Simulation summary

We ran DFT (r2SCAN) on tetragonal Au2LuSi2 (space group I4/mmm) and found that its magnetization M is 0.00 μB/atom.
When hexagonal AuSrSi (space group P63/mmc) is calculated with DFT (r2SCAN), the volumetric mass density is 7.06 g cm⁻³, the atomization energy per atom is 4.00 eV per atom and the N(EF) is 0.57 per eV per atom.
When hexagonal CoAs (space group P63/mmc) is calculated with DFT (r2SCAN), the density of states within about 0.2 eV of the Fermi energy is 0.568 states/eV per atom, the mean magnitude of the group velocity on the Fermi surface is 5.107 10⁵ m/s, the directionally averaged bare plasma frequency is 5.891 eV, the ab-plane unscreened plasma frequency is 6.122 eV, the intraband plasma energy for polarisation parallel to the c axis is 5.399 eV and the direction-averaged resistivity scaling figure of merit (ρ0λ) is 8.188 10⁻¹⁶ Ω m².
We ran HSE06+D3 on cubic ordered K0.75Na0.25H (space group Pm-3m) and found that its cell volume per atom is 19.2 Å³/atom.
When tetragonal YbOI (space group P4/nmm) is calculated with the free ion's multiplets, the theoretical free-ion effective moment per f ion at 300 K is 4.5 μB.
When cubic Be2OsH6 (space group Fm-3m) is calculated with DFT (r2SCAN), the formation energy from the elements is 0.13 eV per atom.
When wurtzite BP is calculated with DFT (PBE), the cell volume per atom is 11.8 Å³/atom. As measured, BP (F-43m) has a volume of 11.77 Å³/atom (diffraction).
We ran r2SCAN+D4 on rhombohedral CdBrCl (space group R3m) and found that its cell volume per atom is 27.2 Å³/atom.
We ran PW91 on a 2D sheet of monoclinic SnZrS4 (space group P2/m) (2 layers) and found that its CBM depth below vacuum is 6.49 eV.
We ran r2SCAN with independent particles and HSE06's gap on tetragonal SrHI (space group P4/nmm) (gap: HSE06, wavelength: 532, thickness: 500) and found that its high-frequency dielectric constant ε∞ in the independent-particle approximation is 3.85.
We ran DFT (LDA) on tetragonal ordered Sc0.5Al0.5N (space group P4/mmm) and found that its elastic Debye temperature θD is 1034 K.
When B2 GaRu is calculated with WC, the density of states within about 0.2 eV of the Fermi energy is 0.893 states/eV per atom, the mean magnitude of the group velocity on the Fermi surface is 4.805 10⁵ m/s, the directionally averaged bare plasma frequency is 7.547 eV and the direction-averaged resistivity scaling figure of merit (ρ0λ) is 5.689 10⁻¹⁶ Ω m².